MgInF$_{3}$ (#221) by r2SCAN meta-GGA -> ρ 4.82 g/cc, energy relative to competing phases 95 meV per atom, crystal binding energy relative to isolated atoms 4.30 eV atom⁻¹
CsMgPO$_{4}$ (#14) by r2SCAN meta-GGA -> volume 17.1 Å3/atom [expt.: volume = 16.86 Å³/atom (200 K, diffraction)]
KGe$_{2}$Br$_{5}$ (#140) by DFT (PBEsol) -> incompressibility 13 GPa
Li$_{2}$PdO$_{2}$ (#71), uniaxial [010] strain of -2.25%, laterally clamped by DFT (PBE) -> m$_{e}$* 0.81 m₀
CaMg$_{2}$Sb$_{2}$ (#12) by DFT (PBEsol) -> a 8.034 angstrom, b-axis length 4.648 angstrom, cell parameter along the c axis 7.462 angstrom, ρ 3.960 g/cc, ⟨d$_{NN}$⟩ 2.919 angstrom, mean separation ⟨d⟩ between calcium and its 6 closest neighbors 3.230 angstrom [expt.: CaMg2Sb2 (Al2CaSi2 type, P-3m1): density = 3.95 g/cm³ (direct density measurement)]
HfNiGe (F-43m), on the lattice of HfNiSn by SCAN -> magnetic moment 0.00 μB per atom
ZnGaBS4 (P222) by r2SCANh -> theoretical bandgap energy 2.97 eV
palmierite-type Ba$_{3}$Nb$_{2}$O$_{8}$ (#166) by HSE06 hybrid DFT -> theoretical bandgap energy 6.14 eV
ordered K$_{0.2}$Na$_{0.8}$Cl (#166) by r2SCAN meta-GGA -> ρ 2.16 g/cc, energy relative to competing phases 12 meV per atom, crystal binding energy relative to isolated atoms 3.28 eV atom⁻¹
K3BaSbTe (P-6m2) by r2SCAN+rVV10 -> E$_{f}$ -1.09 eV atom⁻¹
Rb$_{2}$Ag$_{2}$CrS$_{4}$ (#72), double counting: following, kelvin: 600 by PBEsol+DMFT at 600 K, paramagnetic -> DMFT band gap in the paramagnetic phase 0.3 eV, maximum single-axis long-lived local moment of the paramagnetic phase from DMFT 2.1 Bohr magnetons, largest instantaneous local magnetic moment along one axis from DMFT 2.57 Bohr magnetons
B2 MgTl by r2SCAN meta-GGA -> ρ 7.93 g/cc, energy relative to competing phases 12 meV per atom, crystal binding energy relative to isolated atoms 1.93 eV atom⁻¹, electronic DOS g(E$_{F}$) 0.34 per eV per atom
orthorhombic perovskite YInO$_{3}$ by HSE06 hybrid DFT -> theoretical min. direct gap 4.28 eV
Li$_{2}$Mg$_{5}$Ge$_{2}$Te$_{8}$ (#164) by r2SCAN+rVV10 -> theoretical bandgap energy 1.26 eV
NbTaMo2 (Cmmm) by DFT (PBEsol) -> density of states within about 0.2 eV of the Fermi energy 0.663 states/eV per atom, ⟨v$_{F}$⟩ 6.318 10⁵ m/s, G$_{VRH}$ 82.06 GPa, modulus of elasticity (Hill average) 220.8 GPa, Hill-averaged Poisson ratio 0.345, polycrystalline longitudinal elastic wave velocity v$_{l}$ 5.414 km s⁻¹
Li2GeSiO5 (Cm) by r2SCAN+rVV10 -> E$_{f}$ -2.36 eV atom⁻¹
SiC (#187), uniaxial [1$\bar{1}$00] strain of +2%, laterally clamped by DFT (PBEsol) -> m$_{e}$* 0.39 m₀ [expt.: unstrained SiC (alpha, wurtzite, P63mc): electron mass = 0.6 m_e (300 K)]
OsReO$_{6}$ (#123) by r2SCAN meta-GGA (remark: the magnetic order is undecided) -> largest local moment 0.16 Bohr magnetons, saturation magnetization 0.00 T, abs(P(E$_{F}$)) 0.0 %, min(E$_{non}$-FM) − E$_{FM}$ -0.6 meV per magnetic atom
ZnO (#216), under 3 GPa pressure by DFT (PBEsol) -> volume 11.6 Å3/atom [expt.: ZnO (P63mc) at ambient pressure: volume = 11.90 Å³/atom (293 K, diffraction)]
Cs$_{3}$Rb$_{4}$K$_{2}$As$_{3}$ (#164) by r2SCAN+rVV10 -> ρ 3.94 g/cc, energy relative to competing phases 2 meV per atom, crystal binding energy relative to isolated atoms 1.84 eV atom⁻¹
NaHoTi$_{2}$O$_{6}$ (#31) by r2SCAN meta-GGA -> E$_{f}$ -3.34 eV atom⁻¹
Mo, +4.5% shear, axes [001] and [110] by r2SCAN meta-GGA -> density of states within about 0.2 eV of the Fermi energy 0.567 states/eV per atom, ⟨v$_{F}$⟩ 8.265 10⁵ m/s, isotropically averaged Drude plasma energy 8.664 eV, direction-averaged ρλ 6.223 10⁻¹⁶ Ω m², shear stress 5.006 GPa [expt.: Mo (Im-3m): product of resistivity and mean free path = 6.2 10⁻¹⁶ Ω m² (film, 295 K, by Fuchs' model, Fuchs-Sondheimer fit of resistivity against thickness); unstrained Mo (Im-3m): plasma energy = 5.78 eV (from infrared Drude fit, optical)]
NaBeSb (P4/nmm) by HSE06 hybrid DFT -> magnetic moment 0.00 μB per atom
As (Im-3m) by r2SCAN meta-GGA -> incompressibility 89 GPa [expt.: As (R-3m): bulk modulus = 63.1 GPa (298 K)]